| compound | space group | case | functional | remark | result | lab value |
|---|---|---|---|---|---|---|
| Ca2Tl8Pb | P4/mmm | XPS Ca 2p signal, reference: calcium, in space group 225 | DFT-r2SCAN | - | binding energy with respect to EF 345.92 eV; XPS chemical shift -0.28 eV; initial-state term of the binding energy shift ΔEB -0.24 eV; BE shift due to core-hole screening -0.04 eV | - |
| orthorhombic MgSiN2 | Pna21 | - | DFT-HSE06 | - | calculated Eg^dir 6.00 eV; calculated density 3.16 g/cm3 | density = 3140 kg/m³, or 3.14 g/cm³ (ceramic, 300 K); MgSiN2 (Pna21): smallest direct gap = 6.35 eV (film, optical transmittance) |
| HfTaVO6 | P42nm | - | r²SCAN+U shifted to the HSE06 gap | - | absorption threshold for vertical transitions at α = 1 μm⁻¹ 3.12 eV; calculated onset–gap separation (E_onset − E_gap) 0.10 eV; absorption threshold for vertical transitions at α = 10 μm⁻¹ 4.94 eV; α at 589 nm (direct transitions only) 0.00 per μm; ideal PCE at 0.5 μm absorber thickness (direct transitions only) 2.2 % | - |
| YWO4 | Cmmm | keeping the ScWO4 lattice | DFT (LDA) | - | electronic density of states near the Fermi level (within about 0.2 eV) 0.299 states/eV per atom | - |
| Rb2MnU2Se6 | C2/m | - | r²SCAN+rVV10 | - | manganese 3d density of states at the Fermi energy per eV per manganese atom 0.010; uranium 6d density of states at the Fermi energy per eV per uranium atom 0.066; uranium 5f density of states at the Fermi energy per eV per uranium atom 1.04; selenium 4p density of states at the Fermi energy per eV per selenium atom 0.050 | - |
| Eu2Sn2O7 (europium stannate) | Fd-3m | - | r²SCAN and HSE06 | - | static dielectric constant 13.9 | - |
| 4H-SiC | P63mc | B on Si's site next to Mg on Si's site | DFT-r2SCAN | B_Si–Mg_Si can rearrange into a lower defect | relative energy of the most stable configuration found at 4.36 Å separation (q = -3, closest pair set to zero) -0.30 eV | - |
| MnNi14Cu | P4/mmm | - | DFT-r2SCAN | - | bare plasma frequency ωpl 5.69 eV; r.m.s. Fermi speed 3.62 ×10⁵ m/s; ρ0λ product 8.57 ×10⁻¹⁶ Ω m²; lowest plasma frequency ωp 5.57 eV; maximum plasma frequency 5.75 eV; resistivity–mean free path product along the best axis 8.25 ×10⁻¹⁶ Ω m² | - |
| LiFeBr3 | Ama2 | - | r²SCAN+U+rVV10 | - | hull distance 49 meV atom⁻¹; calculated density 4.16 g/cm3 | - |
| Ta4Ir | I4/m | - | DFT-HSE06 | - | min. optical phonon freq. at Γ (imag. as negative) 99.78 1/cm | - |
| ScTa4Fe5 | P4/mmm | - | DFT-r2SCAN | metallic, and in good metals electrons carry most of the heat | B/G ratio 2.27; speed of sound (longitudinal) 4.81 km s⁻¹; S-wave velocity VS 2.53 km s⁻¹; mean sound speed 2.83 km s⁻¹; characteristic Debye temperature Θ 346 K; minimum lattice thermal conductivity 0.92 W/(m·K) | - |
| AgAuS | P21/m | (100) biaxial strain, ε = +1% | SevenNet-l3i5+D3(BJ) (machine-learned potential) | - | E(ε) − E(0) 0.852 meV atom⁻¹; average in-plane stress (σxx + σyy)/2 (tensile > 0) 0.605 GPa | - |
| TmNi4Au | F-43m | - | DFT-r2SCAN | - | thulium 5d density of states at the Fermi energy per eV per thulium atom 0.47; nickel 3d density of states at the Fermi energy per eV per nickel atom 1.00; gold 5d density of states at the Fermi energy per eV per gold atom 0.089 | - |
| LaInGaSn | Pmmm | - | DFT-r2SCAN | - | elastic stiffness constant C11 105 GPa; elastic stiffness constant C12 36.8 GPa; elastic stiffness constant C13 40.9 GPa; elastic stiffness constant C22 90.7 GPa; elastic stiffness constant C23 43.8 GPa; elastic stiffness constant C33 93.2 GPa | - |
| IBrCl5 | C2 | - | r²SCAN+rVV10 | - | hull distance 57 meV atom⁻¹; energy of cohesion 1.57 eV/atom; calculated density 2.85 g/cm3; spin-orbit-corrected formation energy per atom -0.211 eV/atom | - |
| interface of AlAs with AlP on a (001) Al0.9375Ga0.0625As0.3125P0.6875 substrate | - | - | HSE06 + SOC | - | CBM of AlP relative to AlAs -0.229 eV; VBM of AlAs relative to AlP 0.590 eV; calculated band gap Eg of AlAs 1.77 eV; calculated band gap Eg of AlP 2.13 eV | - |
| a-Hf0.85La0.15O1.925 | - | - | r²SCAN+rVV10 | a learned potential made the glass | harmonic vibrational heat capacity per unit mass at 500 K 0.323 kJ/(kg K); harmonic vibrational heat capacity per unit mass at 600 K 0.333 kJ/(kg K) | - |
| HgSnSe | P3m1 | - | r²SCAN+rVV10 | - | rms thermal displacement of Hg atoms parallel to c at 298 K 0.133 Å; rms thermal displacement of Hg atoms normal to the c axis at 298 K 0.160 Å; rms thermal displacement of Sn atoms parallel to c at 298 K 0.148 Å; rms thermal displacement of Sn atoms normal to the c axis at 298 K 0.135 Å; rms thermal displacement of Se atoms parallel to c at 298 K 0.138 Å; rms thermal displacement of Se atoms normal to the c axis at 298 K 0.138 Å | - |
| BaNi3O4 | Cmmm | - | PET-OMat-S (machine-learned potential) | not the ground state | bulk modulus K 70 GPa | - |
| Ba2Zn4InSn3 | P-4m2 | - | DFT-r2SCAN | - | avg. Bader vol. (Ba) 27.6 Å3; avg. Bader vol. (Zn) 19.8 Å3; avg. Bader vol. (In) 27.4 Å3; avg. Bader vol. (Sn) 30.8 Å3 | - |
| Na2Te2O7 | Imma | - | r²SCANh | - | electronic part of the relative permittivity (εel) 3.32; lowest zone-centre optical mode frequency 88 1/cm; highest Γ-point phonon frequency including LO–TO splitting 874 1/cm | - |
| Y6IrO12 | R-3 | (11-20) surface, outermost layer Y, subsurface O | DFT-r2SCAN | - | filled surface-state position with respect to the VB maximum 0.26 eV; azimuthally averaged tensile surface stress 0.9 N/m | - |
| Ca3Zn9In2 | Immm | - | DFT-r2SCAN | - | ε2 at 0.5 eV excluding the intraband (Drude) term 83; ε2 at 0.75 eV excluding the intraband (Drude) term 62; ε2 at 1 eV excluding the intraband (Drude) term 48; ε2 at 1.25 eV excluding the intraband (Drude) term 36; ε2 at 1.5 eV excluding the intraband (Drude) term 30; ε2 at 2 eV excluding the intraband (Drude) term 21 | - |
| Ba6S5Cl | C2/m | - | r²SCAN+rVV10 | - | minimum barium–sulfur bond distance d_min 3.10 Å; minimum barium–chlorine bond distance d_min 3.26 Å | - |